Computed values

## CrN2 (P63/mmc), W substitutional on Cr (W_{Cr}), 1 in every 18 substituted
PBEsol+U results
theoretical maximum gap around the Fermi energy: 0.444 eV
theoretical occupied-unoccupied gap: 0.444 eV

## Ru2Ge3 (P-4c2), Fe substituting for Ge (5-fold site), 1 in 24
HSE06 hybrid DFT results
remark: doubtful: the moment doesn't fit the electron count, so bands are partly filled on this k-mesh
theoretical maximum gap around the Fermi energy: 0.235 eV
theoretical occupied-unoccupied gap: 0.000 eV
net μ_spin per cell: 5.25 Bohr magnetons
largest local magnetic moment (spin contribution): 3.767 Bohr magnetons
experiment: undoped Ru2Ge3 (high-temperature, P-4c2): band gap 0.34 eV (thermal gap)

## zircon-type ScVO4 (I41/amd), Pb substitutional on Sc (Pb_{Sc}), 12.5% Pb-doped
HSE06 hybrid DFT results
theoretical maximum gap around the Fermi energy: 1.691 eV
theoretical occupied-unoccupied gap: 1.025 eV
net μ_spin per cell: 1 Bohr magnetons
largest local magnetic moment (spin contribution): 0.256 Bohr magnetons
experiment: undoped ScVO4 (I41/amd): optical gap 3.49 eV (77 K, lowest band of the luminescence excitation spectrum)

## YTl2GaI6 (R3), neutral H at an interstitial site (H_{i}), 30-atom supercell
r2SCAN meta-GGA results
theoretical maximum gap around the Fermi energy: 1.183 eV
theoretical occupied-unoccupied gap: 0.905 eV

## RbFeS2 (Immm)
DSH results
theoretical maximum gap around the Fermi energy: 3.669 eV
theoretical occupied-unoccupied gap: 3.669 eV
largest local magnetic moment (spin contribution): 4.102 Bohr magnetons
experiment: RbFeS2 (C2/c): ordered moment 1.8 μB (powder, for Fe, neutron diffraction)

## HfZrTiS6, Cl substitutional on S (Cl_{S}) (next to 2 Hf and 1 Zr) in a sheet, 5.56% Cl-doped
HSE06 hybrid DFT results
remark: doubtful: the k-mesh, or the interpolation on it, may be too coarse
theoretical maximum gap around the Fermi energy: 1.604 eV
theoretical occupied-unoccupied gap: 1.604 eV

## VB2F8 (C2/m), O substituting for F (site 3 of 3), 3.12% O
HSE12s results
remark: doubtful
theoretical maximum gap around the Fermi energy: 3.356 eV

## HgC4N2H4Br2 (C2/m), neutral Br-site vacancy (V_{Br}), 26-atom supercell
HSE06+D3 results
theoretical maximum gap around the Fermi energy: 1.368 eV
theoretical occupied-unoccupied gap: 1.013 eV
net μ_spin per cell: 1 Bohr magnetons
largest local magnetic moment (spin contribution): 0.399 Bohr magnetons

## chalcopyrite ZnSiAs2, Sb substitutional on As (Sb_{As}), 1 in every 16 substituted
HSE06 hybrid DFT results
theoretical maximum gap around the Fermi energy: 1.705 eV
theoretical occupied-unoccupied gap: 1.705 eV
experiment: undoped ZnSiAs2 (I-42d): band gap 1.74 eV

## ordered Sn1.5Si1.5N4 (P-6)
DD-RSH-CAM results
theoretical maximum gap around the Fermi energy: 3.320 eV
theoretical occupied-unoccupied gap: 3.320 eV

## RbCuCl3 (C2/c), neutral Cl vacancy (site 2 of 3), 40-atom cell
HSE06 hybrid DFT results
theoretical maximum gap around the Fermi energy: 2.586 eV
theoretical occupied-unoccupied gap: 0.089 eV
net μ_spin per cell: 7 Bohr magnetons
largest local magnetic moment (spin contribution): 0.651 Bohr magnetons

## rhombohedral As2Te3, Cd substitutional on As (Cd_{As}), 1 in every 14 substituted
HSE06+D3(BJ) results
theoretical maximum gap around the Fermi energy: 0.697 eV
theoretical occupied-unoccupied gap: 0.000 eV
experiment: undoped As2Te3 (monoclinic, C2/m): band gap 1.0 eV (0 K)